CaCl2-type CaBr2: theory against experiment

Formation energy
- calculated, BEEF-vdW: -2.123 eV/atom
- calculated, PBE0: -2.236 eV/atom
- calculated, revPBE: -2.024 eV/atom
- calculated, r2SCAN: -2.307 eV/atom
- calculated, PBE+D3: -2.07 eV/atom
- calculated, LDA: -2.058 eV/atom
- calculated, PBE: -2.049 eV/atom
- calculated, revPBE+D3: -2.086 eV/atom
- calculated, HSE06: -2.221 eV/atom
- calculated, PBEsol: -2.179 eV/atom
- calculated, BEEF-vdW, with its ensemble's spread: -2.123 eV/atom
- calculated, HSEsol: -2.227 eV/atom
- calculated, SCAN: -2.275 eV/atom
- calculated, LAK: -2.279 eV/atom
- experiment: -682.8 kJ/mol, or -2.359 eV/atom (formation enthalpy)

Volume
- calculated, RPBE: 36.74 Å³/atom
- calculated, HSE06: 33.72 Å³/atom
- calculated, AM05: 33.16 Å³/atom
- calculated, PET-MAD (a learned potential that was trained on r2SCAN), at its own relaxed structure and not DFT's: 33.06 Å³/atom
- calculated, PBEsol: 31.94 Å³/atom
- calculated, SCAN: 32.62 Å³/atom
- calculated, MS2: 33.14 Å³/atom
- calculated, r2SCAN: 33.01 Å³/atom
- calculated, r2SCAN+D4: 32.45 Å³/atom
- calculated, PBE: 34.05 Å³/atom
- calculated, LDA: 30.04 Å³/atom
- calculated, r2SCAN+rVV10: 32.1 Å³/atom
- calculated, optB88-vdW: 32.31 Å³/atom
- calculated, rVV10: 32.58 Å³/atom
- experiment: 32.74 Å³/atom (diffraction)

Entropy at 300 K
- calculated, PBEsol: 135.7 J/(K mol CaBr2)
- experiment: 130 J/(mol K) (standard entropy)
- experiment: 134 J/(mol K) (standard entropy, 298 K)
- experiment: 130 J/(mol K) (standard entropy, single crystal, 298 K)

Cohesive energy
- calculated, RPA, on the r2SCAN+rVV10 structure: 3.61 eV/atom
- calculated, PBE: 3.6 eV/atom
- calculated, diffusion Monte Carlo, on the r2SCAN+rVV10 structure: 3.92 eV/atom
- calculated, r2SCAN: 3.89 eV/atom
- calculated, AFQMC on cohesion (with the RPA's size correction): 3.91 eV/atom
- calculated, r2SCAN+rVV10: 4.02 eV/atom
- calculated, AFQMC, on the r2SCAN+rVV10 structure: 3.91 eV/atom
- experiment: 3.76 eV per atom (heats of formation)
- experiment: 257.3 kcal/mol, or 3.719 eV per atom

Heat capacity at 300 K
- calculated, PBEsol: 74.1 J/(K mol CaBr2)
- experiment: 75.04 J/(mol K) (heat capacity, single crystal, 298 K)
- experiment: 18 cal/(mol K) (heat capacity, 298.15 K)

Density
- calculated, rev-vdW-DF2: 3.44 g/cm³
- calculated, r2SCAN: 3.345 g/cm³
- calculated, PBE+D3(BJ): 3.455 g/cm³
- calculated, r2SCAN+rVV10: 3.45 g/cm³
- calculated, PBEsol: 3.462 g/cm³
- calculated, HSE06: 3.28 g/cm³
- calculated, PBE: 3.24 g/cm³
- experiment: 3.353 g/cm³ (orthorhombic, 298 K)
- experiment: 3.35 g/cm³ (298 K)
- experiment: 3.354 g/cm³ (C35)
- experiment: 3.3 g/cm³ (298 K)